Computed values

[DFT-r2SCAN] orthorhombic Al₇Cu₅Hf in Imm2: bulk elastic modulus = 132 GPa
[r2SCAN+rVV10] tetragonal Rb₂GeBr₂F₄ in I4/mmm: E(VB) − E(VB−1) = 0.00 eV
[DFT-HSE06] orthorhombic Y₂KF₇ in Cmmm: theoretical band gap = 8.68 eV
[DFT-HSE06] cubic TaC: average volume per atom = 11.0 Å³ per atom [lab value: volume 11.04 Å³/atom (diffraction)]
[r2SCAN+rVV10] Mn2PtTe6 in P-31m: stiffness matrix element C11 = 89.2 GPa, stiffness matrix element C12 = 28.6 GPa, stiffness matrix element C13 = 25.0 GPa, stiffness matrix element C33 = 37.9 GPa, stiffness matrix element C44 = 14.2 GPa, stiffness matrix element C15 = 8.2 GPa
[r2SCAN+rVV10] monoclinic CsSnCl3 in P21/c: stiffness matrix element C46 = 0.0 GPa
[r2SCAN+SOC] Ba4Bi2S in C2/m: valence-band spin splitting = 0.00 meV, linear-in-k valence-band spin-splitting parameter = 0.00 eV Å, energy separation of the spin-split conduction bands = 0.00 meV, spin-splitting coefficient α for conduction electrons = 0.00 eV Å
[DFT-r2SCAN] Zr4RhAg in Cmmm: electronic DOS at the Fermi energy = 0.49 per eV per atom
[DFT-PBEsol] Li4HgSb2 in R-3m: lowest optical-branch frequency at the BZ center (negative for an imaginary mode) = -29.44 cm-1
[DFT-r2SCAN] NiAl₁₋ₓGaₓ (x = 0.267) in Pm-3m, randomly substituted solid solution: mean nearest-neighbour Ni–Al distance = 2.48 Å, mean nearest-neighbour Ni–Ga distance = 2.48 Å
[DFT-r2SCAN] orthorhombic WNbTlO₆ in Imma: 6s orbital population per Tl atom (occupied states) = 1.9, centre of gravity of the occupied Tl 6s states with respect to the top of the valence band = -2.89 eV, 6p orbital population per Tl atom (occupied states) = 0.3, centre of gravity of the occupied Tl 6p states with respect to the top of the valence band = -2.45 eV, 4d orbital population per Nb atom (occupied states) = 2.5, centre of gravity of the occupied Nb 4d states with respect to the top of the valence band = -3.40 eV
[DFT-r2SCAN] tetragonal Zn₂AuPtBa in I4mm: stiffness matrix element C11 = 102 GPa, stiffness matrix element C12 = 40.6 GPa, stiffness matrix element C13 = 70.3 GPa, stiffness matrix element C33 = 93.3 GPa, stiffness matrix element C44 = 26.1 GPa, stiffness matrix element C66 = 10.0 GPa
[DFT-r2SCAN] tetragonal Sc₂Y₂Si₂O in I4/mmm: average Y Bader charge = 1.59 e, average Sc Bader charge = 1.53 e, average Si Bader charge = -2.37 e, average O Bader charge = -1.50 e
[DFT-r2SCAN] tetragonal Eu₂VO₈S in I-4m2: average volume per atom = 14.0 Å³ per atom
[isotropic Eliashberg theory in r2SCAN] Ti6ON2 in Pnnm, spin-orbit: if heavy: superconducting critical temperature T_c from the isotropic Eliashberg equations = 0.0 K
[DFT-PBEsol] monoclinic Hf₂BN in P2₁/m: density of electronic states g(E) within roughly 0.4 eV on either side of the Fermi level = 0.277 states/eV per atom
[DFT-r2SCAN] orthorhombic Ni₄Pd₂FeMn in Pmm2, neutral Pd on the Fe site, 32 atoms per supercell: mean radial displacement of the defect's first coordination shell (positive outward) = 0.036 Å, maximum change in position of a host atom = 0.057 Å
[r2SCAN+rVV10] Pb2Cu(OH)2Br3 in I41/acd: main component V_zz of the EFG tensor at Pb = -25.3 ×10²¹ V/m², asymmetry parameter of the electric field gradient at Pb = 0.11, main component V_zz of the EFG tensor at Cu = -1.74 ×10²¹ V/m², asymmetry parameter of the electric field gradient at Cu = 0.49, Cu quadrupolar coupling magnitude = 9.24 MHz, maximum copper nuclear quadrupole resonance (NQR) frequency = 4.80 MHz
[DFT-r2SCAN] orthorhombic Cu₇Ag in Cmmm: lattice parameter along the a axis = 5.210 Å, lattice parameter b = 10.35 Å, cell length c = 3.619 Å
[r2SCAN+U] tetragonal Cr₂Ca₃O₇ in I4/mmm: 3d orbital population per Cr atom (occupied states) = 4.0, centre of gravity of the occupied Cr 3d states with respect to the top of the valence band = -3.65 eV, 2p orbital population per O atom (occupied states) = 5.1, centre of gravity of the occupied O 2p states with respect to the top of the valence band = -3.15 eV
[DFT-r2SCAN] tetragonal Sn₂TiO₄ in P4₂/mbc, neutral Sn monovacancy, in the tin-rich limit: defect formation enthalpy ΔH_f = 2.91 eV
[r2SCAN with HSE06 band edges] 3C-SiC, Sn atom occupying a C lattice site, in the growth regime where the defect forms most readily: defect formation energy at the valence band maximum (q = +4) = 6.29 eV, defect formation energy at the valence band maximum (q = +3) = 5.72 eV, defect formation energy at the valence band maximum (q = +2) = 6.04 eV, defect formation energy at the valence band maximum (q = +1) = 6.73 eV, defect formation energy at the valence band maximum (q = 0) = 7.85 eV
[B3PW91] In3BN3P in P3m1: theoretical E_g^dir = 0.365 eV
[r2SCAN+rVV10] melt-quenched amorphous Al-La-Mg-O-N (cation ratio Al:La:Mg = 60:33:7, N/(N+O) = 0.21) (remark: a learned potential made the glass): minimum thermal conductivity κ_min at 300 K from the Cahill model = 1.0 W m-1 K-1, κ_min (Cahill-Pohl, high-T limit) = 1.2 W m-1 K-1, longitudinal sound velocity v_l = 5.94 km/s, transverse elastic wave velocity = 3.11 km/s
[r2SCAN+U] trigonal PuMnCsF₆ in P312: hull distance = 126 meV/atom, theoretical density = 4.60 g/cm3, E_form (SOC) = -3.410 eV/atom
[DFT-r2SCAN] orthorhombic Cr₄BC in Fdd2: theoretical density = 7.116 g/cm3, mean nearest-neighbour distance = 2.130 Å, lattice parameter along the a axis = 4.140 Å, lattice parameter b = 7.287 Å, cell length c = 14.28 Å, average bond length from B to its 10 closest atoms = 2.150 Å
[r2SCAN+rVV10] triclinic Sn₂InAcBr₈ in P-1: average In Bader charge = 0.76 e, average Ac Bader charge = 2.17 e, average Sn Bader charge = 1.21 e, average Br Bader charge = -0.67 e
[HSE06+SOC] monoclinic GaLa₂N₃ in C2/c, electrons as charge carriers: peak relaxation-time-normalized power factor at 300 K = 7.8 ×10¹⁰ W/(m K² s), peak relaxation-time-normalized power factor at 600 K = 23 ×10¹⁰ W/(m K² s), peak relaxation-time-normalized power factor at 900 K = 39 ×10¹⁰ W/(m K² s)
[DFT-r2SCAN] Ca2Rh3CuAs4 in P-4m2: CIELAB lightness L* = 74, CIELAB red-green coordinate a* = 3, color parameter b* = 14, CIE 1976 a,b chroma = 14
[r2SCAN with HSE06 band edges] chalcopyrite CuBS₂, Cu self-interstitial, in the growth regime where the defect forms most readily: formation energy with the Fermi level at midgap = 3.13 eV
[DFT-PBEsol] hexagonal TlTh₃C₂ in P6₃/mmc: magnetization M = 0.00 μB per atom
[DFT-HSE06] CuAu-I ordered InGaAs2 in P-4m2, Be on Ga's site next to Si on In's site, an ordered alloy: defect magnetic moment μ in the q = 0 state = 0 μ_B